crystal; symmetry; system; functional; remark; result; expt.
cobalt chromium oxide Co4Cr16O39; Pmm2, No. 25; -; r2SCAN+U; -; formation energy from the elements -1.84 eV atom⁻¹; -
molybdenum sulfide Mo2S3; P21/m, No. 11; under biaxial strain of -2.4% in the (100) plane; PET-OMat-S (machine-learned potential); -; "E(ε) − E(0) 11.39 meV/atom; average of the two in-plane principal stresses (tension taken as positive) -4.866 GPa"; -
SnS2; -; sheet, two layers, turned 180°, S over a deeper S; optB88-vdW; -; calculated smallest valence-to-conduction band gap at the same k-point 1.587 eV; -
rock-salt TiN; Fm-3m; +0.8% uniaxial strain along [111]; GFN1-xTB (tight binding); -; "E(ε) − E(0) 0.591 meV/atom; σ (uniaxial, tension positive) 2.149 GPa"; -
HfRuN; P3m1; -; GGA-PBE; -; "density of electronic states g(E) within roughly 0.2 eV on either side of the Fermi level 0.672 states/eV per atom; average v_F 3.715 10⁵ m/s"; -
lanthanum aluminum silicide LaAlSi; P-6m2, No. 187; -; r²SCAN; -; "average v_F 4.380 10⁵ m/s; directionally averaged bare plasma frequency 2.382 eV; Drude plasma frequency for light polarized in the basal plane 2.442 eV; direction-averaged ρλ 43.62 10⁻¹⁶ Ω m²; in-plane ρλ product 40.99 10⁻¹⁶ Ω m²; ρλ product along [001] 50.03 10⁻¹⁶ Ω m²"; LaAlSi (I41md): plasma energy = 1.49 eV (single crystal, 295 K, infrared reflectivity)
intermetallic ScCr2Be6; R-3m, No. 166; -; r²SCAN; -; magnetic moment per atom 0.00 Bohr magnetons per atom; -
Ca3C3O; P4/mmm; -; r²SCAN; -; "ρ 2.81 g/cc; E_coh per atom 5.60 eV atom⁻¹"; -
GdNi2Al3; P6/mmm; -; r²SCAN; -; "ρ 6.21 g/cc; energy relative to the most stable decomposition products 23 meV/atom; E_coh per atom 4.65 eV atom⁻¹; DOS at E_F 0.49 per eV per atom"; -
ZnSiN2; R-3m; -1.6% biaxial strain in the (0001) plane; DFT-LDA; -; electron effective mass 0.45 mₑ; -
HfOs; Pm-3m; -; GGA-PBE; -; V/N 17.3 A^3/atom; volume = 16.99 Å³/atom (diffraction)
rubidium calcium hydride Rb2CaH4; I4/mmm, No. 139; gap: HSE06, wavelength: 589, thickness: 500; an independent-particle absorption spectrum (r2SCAN, shifted to HSE06's gap); -; "calculated absorption onset relative to the band gap 0.00 eV; polarization anisotropy of the absorption onset 0.00 eV; abs. coeff. (589 nm) 0.00 per μm; maximum theoretical power conversion efficiency (PCE) of a solar absorber layer 500 nm thick 0.0 %; n at 589 nm 1.68; birefringence at 589 nm 0.004"; -
lead bismuth oxide Pb2BiO6; P42/mnm, No. 136; -; r²SCAN; -; V/N 14.5 A^3/atom; -
Li2BaCaH6; I-42m; -; r²SCAN; -; "ρ 2.87 g/cc; E_coh per atom 2.70 eV atom⁻¹"; -
ordered In0.5Ga0.5N; P-4m2, No. 115; under biaxial strain of +1% in the (110) plane; GGA-PBEsol; -; "longitudinal sound velocity v_l (polycrystalline) 6.170 km s⁻¹; shear sound speed (polycrystalline) 3.334 km s⁻¹; elastic Debye temperature θ_D 466.0 K"; -
NiAs-type IrSn; P63/mmc, No. 194; under biaxial strain of +1.6% in the (0001) plane; optB88-vdW; -; "density of electronic states g(E) within roughly 0.2 eV on either side of the Fermi level 0.576 states/eV per atom; average v_F 5.687 10⁵ m/s; E(ε) − E(0) 6.457 meV/atom; average of the two in-plane principal stresses (tension taken as positive) 2.722 GPa"; -
Na5InS4; Pmmn; -; r²SCAN; -; magnetic moment per atom 0.00 Bohr magnetons per atom; -
cesium zinc antimonide CsZn2Sb2; I4/mmm, No. 139; -; phonons alone in PBEsol, at 300 K; -; electron MFP at 300 K 7.1 nm; -
Na2SnF6; Fddd; -; r²SCAN; -; high-frequency dielectric constant ε_∞ 1.83; -
NH3S2Cl2; P1; -; r2SCAN+D4; -; V/N 17.9 A^3/atom; -
NaCl-type ScSb; -; under biaxial strain of +1% in the (110) plane; MACE-MPA-0 (machine-learned potential); -; V/N 25.9 A^3/atom; unstrained ScSb (Fm-3m): volume = 25.05 Å³/atom (diffraction)
LiSnO(OH); Pmn21, No. 31; -; optB86b-vdW; -; calculated direct band gap 2.43 eV; -
SrAlSiH; P3m1; (01-12) surface; r2SCAN+rVV10; may be polar; specific surface energy 1.10 J/m2; -
Ti2Se2S; R-3m, No. 166; -; r²SCAN; -; "ρ 4.79 g/cc; E_coh per atom 4.86 eV atom⁻¹; DOS at E_F 0.412 per eV per atom"; -
SrTiTeO6; P312; -; r2SCANh; -; calculated energy band gap 4.08 eV; -
cerium copper phosphide CeCu2P2; P-3m1, No. 164; -; r²SCAN; -; V/N 17.4 A^3/atom; -
hafnium molybdenum nitride HfMo3N4; P-6m2, No. 187; -; PET-MAD-S 1.6 (machine-learned potential); without LO-TO splitting; highest optical phonon frequency at Γ 653 cm^-1; -
ScGaN2; P3m1; -; PET-OMat-S (machine-learned potential); -; formation energy from the elements -1.05 eV atom⁻¹; -
AlBP2; R3m; -; GGA-PBE; -; V/N 16.2 A^3/atom; -
Cs2TiCl6; Fm-3m; S on Cl's site; r2SCAN+rVV10, against HSE06's band edges; -; "donor transition level below the conduction band minimum 1.84 eV; dopant's acceptor transition level relative to the VBM 2.25 eV"; -
LiMgAlH6; R3; -; r²SCAN; -; formation energy from the elements -0.22 eV atom⁻¹; LiMgAlH6 (P321): formation enthalpy = -186.4 kJ/mol
indium molybdenum fluoride InMoF6; R-3, No. 148; -; r2SCAN+U; the magnetic order is undecided; "largest atomic magnetic moment 1.77 Bohr magnetons; saturation magnetic polarisation J_s 0.30 T; energy advantage of parallel spin alignment over the best alternative arrangement 0.0 meV per magnetic atom"; -